Computed values

Ti5CuSb2 in I4/mcm; r2SCAN meta-GGA; mean linear thermal expansion at 300 K 11.6 ppm/K; mean linear thermal expansion from 300 to 1000 K 12.3 ppm/K; fully quasi harmonic thermal expansion at 300 K 12.4 ppm/K; mean Gruneisen parameter at 300 K 1.81; thermal pressure at 300 K 4.1 MPa/K; zero point swelling 0.48 % of volume
eta′-Cu6Sn5; r2SCAN meta-GGA; mean linear thermal expansion at 300 K 18.1 ppm/K; fully quasi harmonic thermal expansion at 300 K 21.0 ppm/K; mean Gruneisen parameter at 300 K 2.17; thermal pressure at 300 K 4.9 MPa/K; zero point swelling 0.51 % of volume; volume at 300 K 17.97 Å³/atom; vs observed: linear thermal expansion coefficient = 16.3 10⁻⁶/K (polycrystal, 293 K, push-rod dilatometry from -50 to 200 C), volume = 17.78 Å³/atom (diffraction)
beta-ditantalum nitride; r2SCAN meta-GGA; mean linear thermal expansion at 300 K 5.1 ppm/K; mean linear thermal expansion from 300 to 1000 K 5.9 ppm/K; fully quasi harmonic thermal expansion at 300 K 5.2 ppm/K; mean Gruneisen parameter at 300 K 1.75; thermal pressure at 300 K 4.5 MPa/K; zero point swelling 0.41 % of volume; vs observed: Ta2N (phase not stated): linear thermal expansion coefficient = 5.2 10⁻⁶/K (300 to 1273 K)
ZrMoP in P-62m; r2SCAN meta-GGA; mean linear thermal expansion at 300 K 6.8 ppm/K; mean linear thermal expansion from 300 to 1000 K 7.4 ppm/K; fully quasi harmonic thermal expansion at 300 K 7.1 ppm/K; mean Gruneisen parameter at 300 K 1.78; thermal pressure at 300 K 4.1 MPa/K; zero point swelling 0.38 % of volume
Rh2CoSn in I4/mmm; r2SCAN meta-GGA; mean linear thermal expansion at 300 K 19.3 ppm/K; mean Gruneisen parameter at 300 K 2.04; thermal pressure at 300 K 5.5 MPa/K; zero point swelling 0.46 % of volume; volume at 300 K 14.94 Å³/atom; density at 300 K 10.65 g/cm³
Zr2Cu in I4/mmm; r2SCAN meta-GGA; mean linear thermal expansion at 300 K 8.8 ppm/K; mean linear thermal expansion from 300 to 1000 K 9.1 ppm/K; fully quasi harmonic thermal expansion at 300 K 9.1 ppm/K; electrons part of thermal expansion 0.1 ppm/K; mean Gruneisen parameter at 300 K 1.42; thermal pressure at 300 K 3.0 MPa/K
Mg3Ti2Al18 in Fd-3m; r2SCAN meta-GGA; mean linear thermal expansion at 300 K 14.8 ppm/K; mean linear thermal expansion from 300 to 1000 K 16.0 ppm/K; fully quasi harmonic thermal expansion at 300 K 15.9 ppm/K; electrons part of thermal expansion 0.1 ppm/K; mean Gruneisen parameter at 300 K 1.72; thermal pressure at 300 K 3.7 MPa/K
olivine-type CaMgGeO4; r2SCAN meta-GGA; mean linear thermal expansion at 300 K 9.4 ppm/K; mean linear thermal expansion from 300 to 1000 K 11.0 ppm/K; fully quasi harmonic thermal expansion at 300 K 9.7 ppm/K; mean Gruneisen parameter at 300 K 1.16; thermal pressure at 300 K 2.8 MPa/K; zero point swelling 0.88 % of volume
GdVO3 in Pnma; r2SCAN+U; mean linear thermal expansion at 300 K 7.1 ppm/K; mean linear thermal expansion from 300 to 1000 K 8.4 ppm/K; fully quasi harmonic thermal expansion at 300 K 7.3 ppm/K; mean Gruneisen parameter at 300 K 1.44; thermal pressure at 300 K 4.0 MPa/K; zero point swelling 0.66 % of volume